DFT results

| Crystal | Symmetry | System | Method | Remark | Highest-frequency Γ mode without LO–TO splitting [cm⁻¹] | observed |
|---|---|---|---|---|---|---|
| orthorhombic Sr$_{3}$PbO$_{4}$ | Amm2 | - | DFT-r2SCAN | without LO-TO splitting | 288 | - |
| TiO$_{2}$-II | Pbcn | under biaxial strain of -1.5% in the (001) plane, other dimensions fixed | DFT-PBEsol | without LO-TO splitting | 837 | unstrained TiO2 (rutile, P42/mnm): highest zone-centre phonon = 826 cm⁻¹ (Raman) |
| 1T-NbTe$_{2}$ | P$\bar{3}$m1 | under 0.5 GPa pressure | rVV10 | without LO-TO splitting | 245 | NbTe2 (monoclinic distorted 1T, C2/m) at ambient pressure: highest zone-centre phonon = 254.1 cm⁻¹ (Raman spectroscopy) |
| tetragonal MgAg$_{2}$SnS$_{4}$ | P$\bar{4}$2m | under biaxial strain of -3% in the (001) plane | DFT-HSE06 | without LO-TO splitting | 369 | - |
| cubic HfMnIrGe | F$\bar{4}$3m | - | MACE-MPA-0+D3(BJ) (machine-learned potential) | without LO-TO splitting | 198 | - |
| orthorhombic CuMg$_{3}$Sn$_{2}$S$_{8}$ | Imm2 | - | DFT-r2SCAN | without LO-TO splitting | 403 | - |
| Sc2PdAg | Fm-3m | - | DFT-PBEsol | without LO-TO splitting | 228 | - |
| rhombohedral Na$_{2}$HfCl$_{6}$ | R$\bar{3}$ | - | r2SCAN+rVV10 | without LO-TO splitting | 325 | - |
| MgNH | P6/m | - | DFT-r2SCAN | without LO-TO splitting | 3462 | - |
| orthorhombic MgZn$_{3}$Se$_{2}$Te$_{2}$ | Pmm2 | - | PET-OMat-S+D3(BJ) (machine-learned potential) | without LO-TO splitting | 311 | - |
| monoclinic Bi$_{2}$TlO$_{4}$F | C2/m | - | DFT-PBEsol | without LO-TO splitting | 465 | - |
| monoclinic Al$_{2}$Te$_{3}$ | Cc | - | r2SCAN+rVV10 | without LO-TO splitting | 361 | - |
| tetragonal CuInGeS$_{4}$ | I$\bar{4}$ | - | DFT-r2SCAN | without LO-TO splitting | 382 | - |
| monoclinic ZrIr$_{2}$SSe$_{5}$ | Cm | under 4.5 GPa pressure | r2SCAN+rVV10 | without LO-TO splitting | 350 | - |
| tetragonal ScPt$_{2}$Si$_{2}$ | I4/mmm | - | SevenNet-l3i5 (machine-learned potential) | without LO-TO splitting | 500 | - |
| Zr2Mo2C3Si | Imm2 | - | PET-MAD-S 1.6 (machine-learned potential) | without LO-TO splitting | 625 | - |
| triclinic BiHP$_{4}$O$_{12}$ | P$\bar{1}$ | - | DFT-r2SCAN | without LO-TO splitting | 3320 | - |
| orthorhombic K$_{3}$F$_{2}$Br | Immm | under uniaxial strain of +4.5% in the [100] direction | DFT-r2SCAN | without LO-TO splitting | 235 | - |
| tetragonal AgNaCdSiS$_{4}$ | I$\bar{4}$ | - | DFT-HSE06 | without LO-TO splitting | 525 | - |
| cubic ordered HgS$_{0.25}$Te$_{0.75}$ | P$\bar{4}$3m | - | SevenNet-l3i5+D3(BJ) (machine-learned potential) | without LO-TO splitting | 212 | - |
| orthorhombic InGaSeS$_{2}$ | Cmc2$_{1}$ | - | r2SCAN+rVV10 | without LO-TO splitting | 385 | - |
| L12 ZrAl$_{3}$ | Pm$\bar{3}$m | - | DFT (LDA) | without LO-TO splitting | 332 | - |
| tetragonal V$_{5}$Pd | P4/mmm | keeping the Ti$_{5}$Pd lattice | DFT-r2SCAN | without LO-TO splitting | 257 | - |
| orthorhombic CsCuO$_{2}$ | Cmcm | - | DFT-r2SCAN | without LO-TO splitting | 680 | - |
| monoclinic Pt$_{2}$Au$_{3}$Ag$_{2}$ | C2/m | - | DFT-PBEsol | without LO-TO splitting | 173 | - |
| monoclinic BaSnV$_{2}$O$_{8}$ | C2/m | - | DFT-r2SCAN | without LO-TO splitting | 960 | - |
| trigonal Y$_{3}$IrAg$_{2}$ | P$\bar{3}$m1 | - | DFT-HSE06 | without LO-TO splitting | 170 | - |
| orthorhombic Nb$_{2}$Ga$_{3}$Si | Fddd | - | SevenNet-0 (machine-learned potential) | without LO-TO splitting | 300 | - |
| rhombohedral In$_{3}$Ga$_{2}$P$_{3}$Sb$_{2}$ | R3m | - | DFT-r2SCAN | without LO-TO splitting | 353 | - |
| tetragonal Au$_{3}$ZnAl$_{2}$ | P4/mmm | - | DFT-HSE06 | without LO-TO splitting | 264 | - |
| hexagonal ordered Sc$_{1.5}$In$_{0.5}$N | P6$_{3}$/mmc | - | DFT-r2SCAN | without LO-TO splitting | 552 | - |
| SrCa2P2 | P-3m1 | - | DFT-PBEsol | without LO-TO splitting | 263 | - |